Computed values

Formula & Symmetry & Theory & Formation energy from the elements [eV/atom] & experiment \\
\hline
Ir2 Mo4 Rh3 & C2/m & r²SCAN & -0.20 & - \\
Bi3 Cu1 O16 Te1 W3 & P1 & r²SCAN & -1.76 & - \\
D022 VAl3 & - & DFT-LDA & -0.29 & formation enthalpy -111 kJ/mol, or -0.288 eV per atom (at 298 K, by calorimetry) \\
As3 Ca6 O2 & I4/mmm & r²SCAN & -1.98 & - \\
Fe2 Ga9 La1 & P6/mmm & r²SCAN & -0.23 & - \\
B6 N14 Nb33 & P321 & GGA-PBEsol & -0.99 & - \\
C2 Sb1 Si1 Ta4 & P-6m2 & r²SCAN & -0.47 & - \\
C26H36Cd2N2S6 & P-1 & r2SCAN+rVV10 & -0.08 & - \\
Na4Br3I & Pm-3m & GGA-PBEsol & -1.59 & - \\
Mo11 V1 & Immm & r²SCAN & -0.04 & - \\
Ba8HfTi7O24 & I4mm & r2SCAN+U & -3.45 & - \\
Ca5 I4 O8 Si2 Sn1 & P1 & r²SCAN & -2.66 & - \\
Au1 Pd3 Sn2 & Pmc21 & r²SCAN & -0.37 & - \\
Ba1 Si2 Sr1 & Pmc21 & r²SCAN & -0.51 & - \\
Hf2Ni12P7 & P-6 & r²SCAN & -0.74 & - \\
NiIr2F9 & P321 & r2SCAN+U & -1.74 & - \\
Ge1 Mn5 Si2 & Amm2 & r²SCAN & -0.31 & - \\
Zn3FeO4 & Pmc21 & r2SCAN+U & -1.62 & - \\
Y2PtGe & P21/m & r²SCAN & -1.20 & - \\
Fr2 Po1 Se2 & Cmc21 & r2SCAN+rVV10 & -0.90 & - \\
C4 Cd1 Hg1 N4 S3 Se1 & P1 & GGA-PBEsol & 0.23 & - \\
F6 Fr2 Na1 Rh1 & Fm-3m & r²SCAN & -2.59 & - \\
RbLi6IrO6 & R-3m & r²SCAN & -1.74 & - \\
C2 Hf3 Mo1 N4 Zr2 & Amm2 & r²SCAN & -1.41 & - \\